According to DFT-PBEsol, monoclinic NiPtGe2 (Pm, no. 6) (+2.4% biaxial strain in the (100) plane, other dimensions held) has a DOS near EF (about ±0.4 eV) of 0.328 states/eV per atom, a strain-induced change in total energy of 17.61 meV atom⁻¹ and a ⟨σ∥⟩ (tension positive) of 7.686 GPa.
According to r2SCAN with HSE06's shift, glassy Al0.38Ba0.33Si0.15Ca0.14O1.34 (remark: a learned potential made the glass) has a calculated Eg (Tauc) of 5.39 eV and a n (λ = 633 nm) of 1.712.
According to r2SCAN+rVV10 shifted to the HSE06 gap, monoclinic HgMgTe2 (C2/c, no. 15) has a n (λ = 589 nm, E nearly ⊥ bc) of 2.97, a refractive index nb at 589 nm of 3.50 and a RI at 589 nm (5° from the c axis) of 3.91.
At the DFT-r2SCAN level, monoclinic Sn2Ga2Ca3 (C2/m, no. 12) shows an unscreened plasma energy of the conduction electrons of 3.18 eV, a lowest principal unscreened plasma frequency of 2.10 eV, an energy of the lowest-lying plasmon of 12.46 eV, a solar-weighted absorptance of an optically thick sample of 51 %, a visible light transmission (VLT) through a 10 nm film of 25 % and a hyperbolic window width of 0.33 eV.
According to rVV10, tetragonal Ni3IrZr2Si4 (P-4m2, no. 115) (+1% biaxial strain in the (001) plane, other dimensions held) has a DOS near EF (about ±0.2 eV) of 0.414 states/eV per atom.
At the r2SCAN+U level, monoclinic FeRaF6 (C2/m, no. 12) shows an opposite-spin valence band edge below the VBM of 0.95 eV and an opposite-spin conduction band edge above the CBM of 1.86 eV.
According to DFT-r2SCAN, monoclinic Ni9Ca2O13 (Cm, no. 8) (remark: the magnetic order is undecided) has a net magnetic moment μ of 0.08 Bohr magnetons per atom.
According to HSE06 + SOC, electrons in GaBF4 (Pnma) has a maximum power factor divided by relaxation time at 300 K with a Seebeck coefficient magnitude of at least 100 μV/K of 7.7 ×10¹⁰ W/(m K² s).
According to DFT-r2SCAN, triclinic Ti3Sc4O12 (P1, no. 1) (remark: without LO-TO splitting) has a maximum zone-center phonon frequency (no LO-TO splitting) of 774 cm⁻¹.
According to DFT-HSE06, monoclinic MnZnY2O6 (P21/c, no. 14) has a maximum absolute local magnetic moment on Mn (atomic-sphere integration) of 2.63 μB.
At the HSE06 + SOC level, conduction-band electrons in orthorhombic FeS2 shows a Seebeck coefficient (1e+18 cm⁻³ doping, 300 K) of -529 uV/K, a Seebeck coefficient (1e+19 cm⁻³ doping, 300 K) of -333 uV/K, a Seebeck coefficient (1e+20 cm⁻³ doping, 300 K) of -151 uV/K and a Seebeck coefficient (1e+21 cm⁻³ doping, 300 K) of -50 uV/K.
According to PET-MAD-S 1.6 (machine-learned potential), rhombohedral ZnCd4S2Te3 (R3m, no. 160) has a lowest Γ-point phonon frequency excluding acoustic modes (imaginary reported as negative) of 23.74 cm⁻¹.
At the DFT-PBEsol level, the (11-20) face of rhombohedral AlZnSbTe (R3m, no. 160) (6.5 Å film) shows a calculated VBM–CBM gap of 0.47 eV.
According to r2SCAN+rVV10, CdAlSbSe (R3m) has a splitting of the top two valence bands of 0.00 eV.
According to DFT-r2SCAN, cubic PdFe15 (Pm-3m, no. 221) has a volume magnetization μ0M of 2.48 T and a degree of spin polarisation at the Fermi energy of -65 %.
At the DFT-r2SCAN level, rhombohedral Y2CSe (R-3m, no. 166) shows an E_hull of 0.0 meV atom⁻¹, an E_coh per atom of 6.01 eV atom⁻¹ and a mass density of 5.52 g cm⁻³.
According to DFT-r2SCAN, hexagonal In3RuLa2 (P63/mmc, no. 194) has a density of states at the Fermi energy of 0.31 per eV per atom.
At the r2SCAN+rVV10 shifted to the HSE06 gap level, Ga4Te3 (Pnnm) shows a calculated optical absorption onset relative to Eg of 0.08 eV, a lowest photon energy with direct absorption coefficient α_dir ≥ 10 μm⁻¹ of 1.49 eV, a direct-transition absorption coefficient α(589 nm) of 23 per μm and a limiting efficiency of a 0.5-micrometre-thick solar cell based on the direct absorption spectrum of 16.6 %.
According to DFT-r2SCAN, rhombohedral Rh2Sr3O6 (R-3c, no. 167) has an E_hull of 16 meV atom⁻¹, an E_coh per atom of 5.13 eV atom⁻¹ and a mass density of 6.34 g cm⁻³.
At the r2SCAN+rVV10 level, cubic Bi2Rb (Fd-3m, no. 227) shows an EFG tensor eigenvalue Vzz for Rb of 0.00 ×10²¹ V/m², an EFG tensor eigenvalue Vzz for Bi of 53.3 ×10²¹ V/m², a ηQ(Bi) of 0.00, a Bi quadrupolar coupling magnitude of 544 MHz and a highest pure quadrupole resonance frequency of bismuth of 90.7 MHz.
At the r2SCAN with HSE06 band edges level, zinc-site vanadium in chalcopyrite ZnGeAs2 shows an emission bandwidth at 300 K for hole capture by a center of charge 0 of 0.22 eV.
At the DFT-r2SCAN level, trigonal Dy2O2S (P-3m1, no. 164) (remark: 4f levels left out) shows an E_hull of 0.0 meV atom⁻¹ and a mass density of 7.91 g cm⁻³. Experiment gives it a density of 7.88 g/cm³ (X-ray).
At the DFT-r2SCAN level, orthorhombic Ga2NiCe (Cmmm, no. 65) shows a cell volume per atom of 18.9 Å³/atom.
At the DFT-r2SCAN level, the (010) face of orthorhombic HgCd2S3 (Cmc21, no. 36) (3.6 Å film) shows a surface electron affinity (EA) of 3.88 eV.
At the DFT-r2SCAN level, the ScGe/Si(001) metal-semiconductor junction shows an interfacial energy of -0.120 J m-2.
According to DFT-r2SCAN, monoclinic PbPdSiP4O14 (P21/m, no. 11) has a cell volume per atom of 12.0 Å³/atom.
According to DFT-HSE06, cubic OsVLiGe (F-43m, no. 216) has a calculated lowest direct bandgap of 1.51 eV, a calculated band gap with SOC of 0.64 eV and a calculated min. direct gap (incl. SOC) of 1.24 eV.
At the DFT-r2SCAN level, tetragonal Pd3TiLa2Ge4 (P-4m2, no. 115) shows a shear modulus of 39.9 GPa, a Young's modulus of 107 GPa, a negative ratio of transverse to axial strain of 0.34, a mass density of 7.85 g cm⁻³, a B of 112 GPa and an AU of 0.21.
According to r2SCAN + SOC, hole carriers in rhombohedral Al4C3 has a maximum PF/τ at 300 K of 16 ×10¹⁰ W/(m K² s), a maximum PF/τ at 600 K of 34 ×10¹⁰ W/(m K² s) and a maximum PF/τ at 900 K of 51 ×10¹⁰ W/(m K² s).
At the HSEsol level, C15 V2Hf shows a single-crystal elastic constant C33 of 233 GPa, a single-crystal elastic constant C44 of 52.5 GPa and a single-crystal elastic constant C66 of 83.9 GPa. Experimentally, it has a C44 of 17 GPa (200 K, sound velocity).
According to DFT-r2SCAN, monoclinic NbEuSr2O6 (P21/c, no. 14) has an opposite-spin valence band edge below the VBM of 0.82 eV and an opposite-spin conduction band edge above the CBM of 2.57 eV.
According to DFT-r2SCAN, monoclinic RhNi3Ge4 (Pm, no. 6) has a reflectance at 450 nm of 49 %, a reflectance at 550 nm of 52 %, a reflectance at 633 nm of 53 % and a reflectance at 650 nm of 53 %.